Computed values

Calculations on NbInO$_{4}$ (P2/c) with Boltzmann equation in r2SCAN yield a wave-like tunneling fraction of the lattice thermal conductivity at 300 K from the Boltzmann transport equation with r2SCAN of 3.95 %, a max-to-min anisotropy ratio of the phonon thermal conductivity at 300 K from r²SCAN BTE calculations of 1.80, a lattice thermal conductivity along the least conductive direction at 300 K (r2SCAN) of 6.80 W/(m·K), an average frequency-normalised phonon linewidth at 300 K (Boltzmann transport, r2SCAN) of 1.73 % and an average lattice thermal conductivity at 300 K from the Boltzmann transport equation with r2SCAN of 9.75 W/(m·K).
With Boltzmann equation in r2SCAN, we obtain for tilasite (CaMgAsO$_{4}$F) a wave-like tunneling fraction of the lattice thermal conductivity at 300 K from the Boltzmann transport equation with r2SCAN of 23.46 %, a max-to-min anisotropy ratio of the phonon thermal conductivity at 300 K from r²SCAN BTE calculations of 1.26, a smallest principal value of the lattice thermal conductivity tensor at 300 K from the Boltzmann transport equation with r²SCAN of 2.21 W/(m·K), an average frequency-normalised phonon linewidth at 300 K (Boltzmann transport, r2SCAN) of 3.95 % and a mean phonon thermal conductivity at 300 K calculated with the r2SCAN functional of 2.45 W/(m·K).
Calculations on Mg$_{2}$SiO$_{4}$ (P$\bar{3}$m1) with Boltzmann equation in r2SCAN yield a wave-like tunneling fraction of the lattice thermal conductivity at 300 K from the Boltzmann transport equation with r2SCAN of 4.66 %, a max-to-min anisotropy ratio of the phonon thermal conductivity at 300 K from r²SCAN BTE calculations of 2.34, a smallest principal value of the lattice thermal conductivity tensor at 300 K from the Boltzmann transport equation with r²SCAN of 6.38 W/(m·K), an average frequency-normalised phonon linewidth at 300 K (Boltzmann transport, r2SCAN) of 1.32 % and an average lattice thermal conductivity at 300 K from the Boltzmann transport equation with r2SCAN of 9.23 W/(m·K). Measurements on Mg2SiO4 (forsterite, Pnma) find a thermal conductivity of 5.12 W/(m K) (average over directions).
With Boltzmann equation in r2SCAN+rVV10, we obtain for InGa4Sb5 (Imm2) a wave-like tunneling fraction of the lattice thermal conductivity at 300 K from the Boltzmann transport equation with r2SCAN of 0.91 %, a max-to-min anisotropy ratio of the phonon thermal conductivity at 300 K from r²SCAN BTE calculations of 1.32, a smallest principal value of the lattice thermal conductivity tensor at 300 K from the Boltzmann transport equation with r²SCAN of 13.62 W/(m·K), an average frequency-normalised phonon linewidth at 300 K (Boltzmann transport, r2SCAN) of 0.58 % and a r²SCAN+rVV10 κ$_{l}$,avg at T = 300 K of 15.6 W/(m·K). In the lab, Ga0.8In0.2Sb (alloy, F-43m) shows a thermal conductivity of 0.068 W/(cm K) (polycrystal, 300 K).
Calculations on MoBa$_{3}$N$_{4}$ (Pbca) with Boltzmann equation in r2SCAN yield a wave-like tunneling fraction of the lattice thermal conductivity at 300 K from the Boltzmann transport equation with r2SCAN of 23.65 % and an average frequency-normalised phonon linewidth at 300 K (Boltzmann transport, r2SCAN) of 2.84 %.
With Boltzmann equation in r2SCAN, we obtain for Al$_{2}$Ca$_{3}$As$_{4}$ (C2/c) a wave-like tunneling fraction of the lattice thermal conductivity at 300 K from the Boltzmann transport equation with r2SCAN of 12.13 %, a max-to-min anisotropy ratio of the phonon thermal conductivity at 300 K from r²SCAN BTE calculations of 1.46, a smallest principal value of the lattice thermal conductivity tensor at 300 K from the Boltzmann transport equation with r²SCAN of 1.59 W/(m·K), an average frequency-normalised phonon linewidth at 300 K (Boltzmann transport, r2SCAN) of 1.81 % and a mean phonon thermal conductivity at 300 K calculated with the r2SCAN functional of 2.06 W/(m·K).
Calculations on α-Ga$_{2}$O$_{3}$ with Boltzmann equation in r2SCAN yield a wave-like tunneling fraction of the lattice thermal conductivity at 300 K from the Boltzmann transport equation with r2SCAN of 4.00 %, a maximum-to-minimum directional phonon thermal conductivity ratio at 300 K from the r²SCAN functional of 1.2, a lattice thermal conductivity along the least conductive direction at 300 K (r2SCAN) of 14.2 W/(m·K), a r2SCAN average phonon linewidth-to-frequency ratio at 300 K of 2.0 % and an average lattice thermal conductivity at 300 K from the Boltzmann transport equation with r2SCAN of 15.12 W/(m·K). As measured, Ga2O3 (β, C2/m) has a thermal conductivity of 21 W/(m K).
With Boltzmann equation in r2SCAN+rVV10, we obtain for chalcopyrite ZnSiAs$_{2}$ a wave-like tunneling fraction of the lattice thermal conductivity at 300 K from the Boltzmann transport equation with r2SCAN of 0.71 %, a max-to-min anisotropy ratio of the phonon thermal conductivity at 300 K from r²SCAN BTE calculations of 1.12, a smallest principal value of the lattice thermal conductivity tensor at 300 K from the Boltzmann transport equation with r²SCAN of 21.09 W/(m·K), a mean phonon Γ/ω (r2SCAN+vdW, 300 K) of 0.4 % and an average lattice thermal conductivity at 300 K from the Boltzmann transport equation with r2SCAN of 22.75 W/(m·K). In the lab, it shows a thermal conductivity of 0.14 W/(cm K), or 14 W/(m K) (300 K).
With Boltzmann equation in r2SCAN, we obtain for DyTiO3Cl (C2/m) a wave-like tunneling fraction of the lattice thermal conductivity at 300 K from the Boltzmann transport equation with r2SCAN of 9.96 %, a max-to-min anisotropy ratio of the phonon thermal conductivity at 300 K from r²SCAN BTE calculations of 2.95, a smallest principal value of the lattice thermal conductivity tensor at 300 K from the Boltzmann transport equation with r²SCAN of 1.92 W/(m·K), an average frequency-normalised phonon linewidth at 300 K (Boltzmann transport, r2SCAN) of 2.75 %, an average lattice thermal conductivity at 300 K from the Boltzmann transport equation with r2SCAN of 3.79 W/(m·K) and a mean phonon thermal conductivity κ$_{ph}$ at 300 K and 20 nm grain size calculated with the r2SCAN functional of 2.11 W/(m·K).
With Boltzmann equation in r2SCAN, we obtain for IrY$_{6}$O$_{12}$ (R$\bar{3}$) a wave-like tunneling fraction of the lattice thermal conductivity at 300 K from the Boltzmann transport equation with r2SCAN of 8.11 % and a r2SCAN average phonon linewidth-to-frequency ratio at 300 K of 2.0 %.
Calculations on monoclinic Ti$_{2}$La$_{2}$O$_{7}$ with Boltzmann equation in r2SCAN yield a wave-like tunneling fraction of the lattice thermal conductivity at 300 K from the Boltzmann transport equation with r2SCAN of 46.59 %, a maximum-to-minimum directional phonon thermal conductivity ratio at 300 K from the r²SCAN functional of 2.1, a lattice thermal conductivity along the least conductive direction at 300 K (r2SCAN) of 1.11 W/(m·K), a r2SCAN average phonon linewidth-to-frequency ratio at 300 K of 3.7 % and an average lattice thermal conductivity at 300 K from the Boltzmann transport equation with r2SCAN of 1.86 W/(m·K).
Calculations on diopside (CaMgSi2O6) (C2/c) with Boltzmann equation in r2SCAN yield a wave-like tunneling fraction of the lattice thermal conductivity at 300 K from the Boltzmann transport equation with r2SCAN of 7.13 %, a max-to-min anisotropy ratio of the phonon thermal conductivity at 300 K from r²SCAN BTE calculations of 1.78, a smallest principal value of the lattice thermal conductivity tensor at 300 K from the Boltzmann transport equation with r²SCAN of 6.01 W/(m·K), an average frequency-normalised phonon linewidth at 300 K (Boltzmann transport, r2SCAN) of 1.25 % and a mean phonon thermal conductivity at 300 K calculated with the r2SCAN functional of 7.83 W/(m·K). As measured, it has a thermal conductivity of 4.95 W/(m K) (diopside, 298 K).
Calculations on trirutile-type Al$_{2}$TeO$_{6}$ with Boltzmann equation in r2SCAN yield a wave-like tunneling fraction of the lattice thermal conductivity at 300 K from the Boltzmann transport equation with r2SCAN of 1.24 %, a max-to-min anisotropy ratio of the phonon thermal conductivity at 300 K from r²SCAN BTE calculations of 1.15, a smallest principal value of the lattice thermal conductivity tensor at 300 K from the Boltzmann transport equation with r²SCAN of 31.07 W/(m·K), an average frequency-normalised phonon linewidth at 300 K (Boltzmann transport, r2SCAN) of 0.61 % and a mean phonon thermal conductivity at 300 K calculated with the r2SCAN functional of 32.59 W/(m·K).
Calculations on CdMgSe$_{2}$ (P$\bar{4}$m2) with Boltzmann equation in r2SCAN+rVV10 yield a wave-like tunneling fraction of the lattice thermal conductivity at 300 K from the Boltzmann transport equation with r2SCAN of 0.95 %, a max-to-min anisotropy ratio of the phonon thermal conductivity at 300 K from r²SCAN BTE calculations of 1.20, a smallest principal value of the lattice thermal conductivity tensor at 300 K from the Boltzmann transport equation with r²SCAN of 6.02 W/(m·K), an average frequency-normalised phonon linewidth at 300 K (Boltzmann transport, r2SCAN) of 1.24 % and a r²SCAN+rVV10 κ$_{l}$,avg at T = 300 K of 6.82 W/(m·K).
Calculations on Er2Si2O7 (P21/c) with Boltzmann equation in r2SCAN yield a wave-like tunneling fraction of the lattice thermal conductivity at 300 K from the Boltzmann transport equation with r2SCAN of 5.00 %, a max-to-min anisotropy ratio of the phonon thermal conductivity at 300 K from r²SCAN BTE calculations of 1.33, a smallest principal value of the lattice thermal conductivity tensor at 300 K from the Boltzmann transport equation with r²SCAN of 5.45 W/(m·K), a r2SCAN average phonon linewidth-to-frequency ratio at 300 K of 1.8 % and a mean phonon thermal conductivity at 300 K calculated with the r2SCAN functional of 6.1 W/(m·K). As measured, Er2Si2O7 (C2/m) has a thermal conductivity of 4.6 W/(m K) (polycrystal, 295 K, steady-state thermoreflectance).
With Boltzmann equation in r2SCAN, we obtain for Ag2BeGeSe4 (I-4) a wave-like tunneling fraction of the lattice thermal conductivity at 300 K from the Boltzmann transport equation with r2SCAN of 15.97 %, a max-to-min anisotropy ratio of the phonon thermal conductivity at 300 K from r²SCAN BTE calculations of 1.35, a smallest principal value of the lattice thermal conductivity tensor at 300 K from the Boltzmann transport equation with r²SCAN of 0.65 W/(m·K), an average frequency-normalised phonon linewidth at 300 K (Boltzmann transport, r2SCAN) of 4.71 % and an average lattice thermal conductivity at 300 K from the Boltzmann transport equation with r2SCAN of 0.80 W/(m·K).
Calculations on Ni$_{3}$Nb$_{2}$Se$_{8}$ (Pbam) with Boltzmann equation in r2SCAN yield a wave-like tunneling fraction of the lattice thermal conductivity at 300 K from the Boltzmann transport equation with r2SCAN of 1.25 %, a max-to-min anisotropy ratio of the phonon thermal conductivity at 300 K from r²SCAN BTE calculations of 7.07, a smallest principal value of the lattice thermal conductivity tensor at 300 K from the Boltzmann transport equation with r²SCAN of 2.60 W/(m·K), an average frequency-normalised phonon linewidth at 300 K (Boltzmann transport, r2SCAN) of 0.67 % and an average lattice thermal conductivity at 300 K from the Boltzmann transport equation with r2SCAN of 8.33 W/(m·K).
Calculations on scheelite-type SrMoO4 (I41/a) with Boltzmann equation in r2SCAN yield a wave-like tunneling fraction of the lattice thermal conductivity at 300 K from the Boltzmann transport equation with r2SCAN of 7.44 %, a max-to-min anisotropy ratio of the phonon thermal conductivity at 300 K from r²SCAN BTE calculations of 1.17, a lattice thermal conductivity along the least conductive direction at 300 K (r2SCAN) of 3.32 W/(m·K), an average frequency-normalised phonon linewidth at 300 K (Boltzmann transport, r2SCAN) of 2.12 % and an average lattice thermal conductivity at 300 K from the Boltzmann transport equation with r2SCAN of 3.70 W/(m·K). Measurements on it find a thermal conductivity of 4.2 W/(m K) (in the basal plane, 300 K).
Calculations on Ga$_{3}$O$_{3}$N (R$\bar{3}$m) with Boltzmann equation in r2SCAN yield a wave-like tunneling fraction of the lattice thermal conductivity at 300 K from the Boltzmann transport equation with r2SCAN of 3.24 %, a max-to-min anisotropy ratio of the phonon thermal conductivity at 300 K from r²SCAN BTE calculations of 1.04, a smallest principal value of the lattice thermal conductivity tensor at 300 K from the Boltzmann transport equation with r²SCAN of 15.08 W/(m·K), an average frequency-normalised phonon linewidth at 300 K (Boltzmann transport, r2SCAN) of 1.96 % and a mean phonon thermal conductivity at 300 K calculated with the r2SCAN functional of 15.26 W/(m·K).
Calculations on SnGa$_{4}$O$_{8}$ (C2/m) with Boltzmann equation in r2SCAN yield a wave-like tunneling fraction of the lattice thermal conductivity at 300 K from the Boltzmann transport equation with r2SCAN of 2.47 %, a max-to-min anisotropy ratio of the phonon thermal conductivity at 300 K from r²SCAN BTE calculations of 2.34, a smallest principal value of the lattice thermal conductivity tensor at 300 K from the Boltzmann transport equation with r²SCAN of 8.68 W/(m·K), an average frequency-normalised phonon linewidth at 300 K (Boltzmann transport, r2SCAN) of 1.34 % and a mean phonon thermal conductivity at 300 K calculated with the r2SCAN functional of 13.8 W/(m·K).
Calculations on Nb$_{2}$TiUO$_{10}$ (Fddd) with Boltzmann equation in r2SCAN yield a wave-like tunneling fraction of the lattice thermal conductivity at 300 K from the Boltzmann transport equation with r2SCAN of 33.00 %, a max-to-min anisotropy ratio of the phonon thermal conductivity at 300 K from r²SCAN BTE calculations of 1.52, a smallest principal value of the lattice thermal conductivity tensor at 300 K from the Boltzmann transport equation with r²SCAN of 2.09 W/(m·K), an average frequency-normalised phonon linewidth at 300 K (Boltzmann transport, r2SCAN) of 4.30 % and a mean phonon thermal conductivity at 300 K calculated with the r2SCAN functional of 2.71 W/(m·K).
With Boltzmann equation in r2SCAN+rVV10, we obtain for AgMg2GaTe4 (I-42m) a wave-like tunneling fraction of the lattice thermal conductivity at 300 K from the Boltzmann transport equation with r2SCAN of 2.90 %, a max-to-min anisotropy ratio of the phonon thermal conductivity at 300 K from r²SCAN BTE calculations of 1.04, a smallest principal value of the lattice thermal conductivity tensor at 300 K from the Boltzmann transport equation with r²SCAN of 2.47 W/(m·K), an average frequency-normalised phonon linewidth at 300 K (Boltzmann transport, r2SCAN) of 1.55 %, an average lattice thermal conductivity at 300 K from the Boltzmann transport equation with r2SCAN of 2.53 W/(m·K) and an orientationally averaged lattice contribution to the thermal conductivity for a crystallite size of 20 nm at 300 K (vdW-corrected r2SCAN) of 0.867 W/(m·K).
With Boltzmann equation in r2SCAN+rVV10, we obtain for VRbO$_{3}$ (Pbcm) a wave-like tunneling fraction of the lattice thermal conductivity at 300 K from the Boltzmann transport equation with r2SCAN of 19.97 %, a max-to-min anisotropy ratio of the phonon thermal conductivity at 300 K from r²SCAN BTE calculations of 2.65, a smallest principal value of the lattice thermal conductivity tensor at 300 K from the Boltzmann transport equation with r²SCAN of 0.77 W/(m·K), an average frequency-normalised phonon linewidth at 300 K (Boltzmann transport, r2SCAN) of 5.39 % and a r²SCAN+rVV10 κ$_{l}$,avg at T = 300 K of 1.35 W/(m·K).
With Boltzmann equation in r2SCAN+rVV10, we obtain for Al$_{4}$GaSb$_{5}$ (Imm2) a wave-like tunneling fraction of the lattice thermal conductivity at 300 K from the Boltzmann transport equation with r2SCAN of 0.46 %, a lattice thermal conductivity anisotropy κ$_{max}$/κ$_{min}$ at 300 K (dispersion-corrected r2SCAN) of 1.28, a κ$_{lat}$ along the lowest-conductivity axis (T = 300 K, r2SCAN+rVV10) of 32.62 W/(m·K), a mean phonon Γ/ω (r2SCAN+vdW, 300 K) of 0.3 % and an average lattice thermal conductivity at 300 K from the Boltzmann transport equation with r2SCAN of 37.02 W/(m·K).